Calculated properties

## AlVO$_{4}$ in C222$_{1}$, (110)-oriented surface, outermost layer O, subsurface AlVO$_{2}$, from the bulk band edges
HSE results
surface electron affinity: 4.60 eV

## orthorhombic BaSi2 in Pnma, (100) surface, ending in Ba over Si, Ba and 3 Si, from the bulk band edges
HSE results
surface electron affinity: 2.30 eV
expt.: BaSi2 (Pnma): surface electron affinity = 3.2 eV (film)